With Boltzmann equation in the hybrid HSE06, we obtain for Ag2 O3 Ti1 (P6_3cm, #185) (temperature: 300) an average lattice thermal conductivity at 300 K from the Boltzmann transport equation (HSE06) of 2.05 W m-1 K-1, a HSE06-BTE phonon thermal conductivity at 300 K, minimised over all directions of 1.95 W m-1 K-1, a κ_L anisotropy (max/min) at 300 K from the HSE06 phonon BTE of 1.15, a HSE06-BTE average phonon linewidth normalized by frequency at 300 K of 3.90 % and a ratio of coherences' conductivity κ_C to total lattice thermal conductivity at 300 K (Boltzmann equation, HSE06) of 21.85 %. With Boltzmann equation in the hybrid HSE06, we obtain for Cu6ZnFe2Sn3S12 (I-4) (temperature: 300) (remark: without scattering by spins, k-mesh untested) an average lattice thermal conductivity at 300 K from the Boltzmann transport equation (HSE06) of 6.95 W m-1 K-1, a HSE06-BTE phonon thermal conductivity at 300 K, minimised over all directions of 6.48 W m-1 K-1 and a κ_L anisotropy (max/min) at 300 K from the HSE06 phonon BTE of 1.11. Calculations on Be3 Pd1 Te4 (P4_2/mmc, #131) (temperature: 300) with Boltzmann equation in the hybrid HSE06 yield an average lattice thermal conductivity at 300 K from the Boltzmann transport equation (HSE06) of 24.59 W m-1 K-1, a HSE06-BTE phonon thermal conductivity at 300 K, minimised over all directions of 9.48 W m-1 K-1, a κ_L anisotropy (max/min) at 300 K from the HSE06 phonon BTE of 3.39, a HSE06-BTE average phonon linewidth normalized by frequency at 300 K of 0.30 % and a ratio of coherences' conductivity κ_C to total lattice thermal conductivity at 300 K (Boltzmann equation, HSE06) of 0.47 %. Calculations on Co1 O5 Ti2 (Cmcm, #63) (temperature: 300) with Boltzmann equation in the hybrid HSE06 (remark: without scattering by spins) yield an average lattice thermal conductivity at 300 K from the Boltzmann transport equation (HSE06) of 8.15 W m-1 K-1, a HSE06-BTE phonon thermal conductivity at 300 K, minimised over all directions of 7.68 W m-1 K-1 and a κ_L anisotropy (max/min) at 300 K from the HSE06 phonon BTE of 1.16. As measured, it has a thermal conductivity of 3.045 W/(m K) (polycrystal, 295 K, transient plane source). With Boltzmann equation in the hybrid HSE06, we obtain for Mg1 Mn3 Ni1 O8 (Pmn2_1, #31) (temperature: 300) (remark: without scattering by spins) an average lattice thermal conductivity at 300 K from the Boltzmann transport equation (HSE06) of 15.97 W m-1 K-1, a lowest principal lattice thermal conductivity κ_lat at T = 300 K with the HSE06 hybrid functional of 9.26 W m-1 K-1 and a ratio of the largest to the smallest principal lattice thermal conductivity at 300 K calculated with the HSE06 hybrid functional of 2.16.